Computed values

DFT (PBEsol) run on GST124 (R-3m, rhombohedral), biaxially strained by +1% in the (10-10) plane finished: εzz (z normal to the (10-10) plane) = -1.194 %
rev-vdW-DF2 run on ScGe2SbS5 (P3m1, trigonal), two-dimensional crystal, 2-layer slab finished: cleavage energy = 0.44 J m⁻²
DFT (PBE) run on KScSi2O6 (C2/c, monoclinic) finished: cell volume per atom = 12.4 Å³/atom
vdW-DF3-opt2 run on RbNaO (R-3m, rhombohedral) finished: theoretical electronic band gap = 0.87 eV
GFN1-xTB (tight binding) run on tetragonal AgI (P4/nmm), -1.5% biaxial strain in the (001) plane (remark: doubtful: it relaxed to a cell whose proportions differ from the given one's by over 8%) finished: strain energy = 0.757 meV per atom, mean in-plane stress (negative in compression) = -0.247 GPa
r²SCAN+rVV10 run on KGe2I5 (I4/mcm) finished: cell volume per atom = 36.5 Å³/atom
DFT (PBEsol) run on Hf3Co3Ge2Si (P-62m), on the lattice of Ti3Co3Ge2Si finished: theoretical electronic band gap = 0.00 eV
r2SCAN meta-GGA run on YZnON (P3m1, trigonal) finished: theoretical electronic band gap = 2.62 eV
PET-OMAD-S (machine-learned potential) run on BeZnS2 (P3m1), +1% uniaxial strain along [0001] finished: directionally averaged lattice thermal conductivity κL at 300 K = 31.40 W/(m·K), κL (⊥ c, 300 K) = 34.55 W/(m·K), lattice thermal conductivity parallel to c (300 K) = 25.10 W/(m·K), isotropic average of the lattice thermal conductivity tensor at 300 K in the absence of isotopic disorder = 34.01 W/(m·K)
HSE06 hybrid DFT run on Na2CdSe2 (Pbcn, orthorhombic) finished: theoretical minimum direct band gap = 2.35 eV
r2SCAN meta-GGA run on BiMgF6 (R-3) finished: maximum atomic magnetic moment μ_max = 0.15 Bohr magnetons
r²SCAN with independent particles and G0W0's gap, where absorption reaches 1 per μm run on TiNbSbO6 (C2, monoclinic), gap: G0W0, wavelength: 589, thickness: 500 finished: optical absorption edge taken at α = 1 μm⁻¹ = 3.83 eV
HSE06 hybrid DFT run on HgF2·2H2O (C2/m, monoclinic) finished: theoretical minimum direct band gap = 4.44 eV
r2SCAN meta-GGA run on RhRu3 (P-6m2, hexagonal) finished: density of electronic states g(E) within roughly 0.2 eV on either side of the Fermi level = 0.814 states/eV per atom, mean Fermi speed = 5.677 10⁵ m/s, polarization-averaged intraband plasma energy = 7.547 eV, ωp (basal plane) = 8.115 eV, ωp ∥ c = 6.261 eV, ρ0λ averaged over transport directions = 5.500 10⁻¹⁶ Ω m²
r2SCAN meta-GGA run on AuGa2 (Fm-3m, cubic), biaxially strained by +1.5% in the (001) plane finished: resistivity ρ at 300 K = 10.4 μΩ·cm; vs experiment: unstrained AuGa2 (Fm-3m): resistivity 13 μΩ cm (295 K, quoted from Jan et al.)
PET-OMat-S (machine-learned potential) run on Li2PbZrSe4 (Pmm2, orthorhombic) finished: lowest optical phonon frequency at Γ (imaginary shown as negative) = -67.98 cm^-1